Simulation summary

KSrSCl (R3m)
functional: HSE06
remark: doubtful: it includes the strain energy of another functional's geometry
energy of formation: -2.08 eV per atom

potassium lanthanum cerium sulfide K₂LaCeS₄ (P2/m)
functional: r²SCAN+rVV10
energy of formation: -2.17 eV per atom

calcium cadmium zinc selenide CaCd₂Zn₂Se₅ (R3m)
functional: LAK
remark: doubtful: it includes the strain energy of another functional's geometry
energy of formation: -1.03 eV per atom

Ta-Ti-Ru compound TaTiRu₃ (Cmcm)
functional: r²SCAN+SOC
remark: doubtful: it includes the strain energy of another functional's geometry
energy of formation: -0.44 eV per atom

A15 Zr₃Sn
functional: LDA
energy of formation: -0.44 eV per atom

Ni-Fe-Co-Pd compound Ni₄Fe₄CoPd₅ (Pm)
functional: SevenNet-l3i5 (machine-learned potential)
energy of formation: 0.05 eV per atom

gadolinium iron iodide Gd₂Fe₂I (P6₃/mmc)
functional: r2SCAN
energy of formation: -0.45 eV per atom

Co-Pd-Sn compound Co₂PdSn₄ (R3̄m)
functional: r²SCAN+rVV10
energy of formation: -0.09 eV per atom

YZr2Ga (Cmcm)
functional: SCAN+rVV10
remark: doubtful: it includes the strain energy of another functional's geometry
energy of formation: -0.39 eV per atom

Ba(IO₃)₂ (C2/c)
functional: r2SCAN
energy of formation: -1.14 eV per atom
measured: formation enthalpy = -1027 kJ/mol (298 K)

nickel tungsten boride NiW₃B₄ (Cm)
functional: r²SCAN+rVV10
energy of formation: -0.28 eV per atom

zirconium titanium nitride Zr₃₁TiN₃₂ (Pm3̄m)
functional: PBEsol
energy of formation: -1.93 eV per atom

nickel tin oxide NiSnO₂ (P6₃/mmc)
functional: BLYP
remark: not the ground state; doubtful: it includes the strain energy of another functional's geometry
energy of formation: -0.73 eV per atom

vanadium fluoride VF₃ (R3̄c)
functional: r²SCAN+U
energy of formation: -3.19 eV per atom
measured: formation enthalpy = -1263 kJ/mol (quoted experimental enthalpy)

Cu₃Sb₀.₅As₀.₅S₄ (I4̄2m), chemically disordered alloy
functional: r2SCAN
energy of formation: -0.30 eV per atom

lanthanum gold sulfide LaAuS₂ (Pnnm)
functional: r2SCAN
energy of formation: -1.62 eV per atom

MgPt2Ge (P63/mmc)
functional: r2SCAN
energy of formation: -0.65 eV per atom

cesium lead oxide CsPb₂O₄ (R3m)
functional: r2SCAN
energy of formation: -1.14 eV per atom

cesium cadmium plutonium bromide Cs₃Cd₂PuBr₉ (P3̄m1)
functional: r²SCAN+U
energy of formation: -1.66 eV per atom

InB₄NSb₄ (R3m)
functional: PBEsol+D3(BJ)
energy of formation: 0.25 eV per atom

Mg₂GeBr₆ (P3̄1m)
functional: r²SCAN+rVV10
energy of formation: -1.32 eV per atom

BiCu3S3 (P212121)
functional: B3LYP
energy of formation: -0.35 eV per atom
measured: formation enthalpy = -210 kJ/mol, or -0.311 eV per atom (at 298 K, by electromotive force measurements)

Mg2Co5AlB2 (P4/mbm)
functional: r2SCAN
energy of formation: -0.22 eV per atom

Bi₀.₁₃₃In₀.₈₆₇N (P6₃mc), chemically disordered alloy
functional: r2SCAN
remark: The cell didn't keep the structure that is given, since its atoms moved up to 1.4 Å from their sites, so its values are those of a distorted form
energy of formation: 0.06 eV per atom

silver gold indium selenide AgAuIn₂Se₄ (I4̄2m)
functional: r²SCAN+rVV10
energy of formation: -0.41 eV per atom

ordered MgS₀.₂₅Se₀.₇₅ (Cm)
functional: HSE06
energy of formation: -1.45 eV per atom

orthorhombic Ba2SiO4 (Pnma), on the r2SCAN structure
functional: RPA
energy of formation: -3.30 eV per atom
measured: formation enthalpy = -2297 kJ/mol (298 K, calorimetry)

TiIrBi (F-43m)
functional: PBEsol
energy of formation: -0.45 eV per atom

Ba-Y-Ag compound BaY₂Ag₃ (P4/mmm)
functional: r2SCAN
energy of formation: -0.27 eV per atom

TiPt5 (Cmmm)
functional: SevenNet-l3i5 (machine-learned potential)
energy of formation: -0.66 eV per atom

V-Rh compound VRh (P4/mmm)
functional: MS-B86bl
energy of formation: -0.43 eV per atom

platinum niobium sulfide PtNb₂S₆ (C2/m), isolated sheet, 1 layer
functional: rev-vdW-DF2
energy of formation: -0.92 eV per atom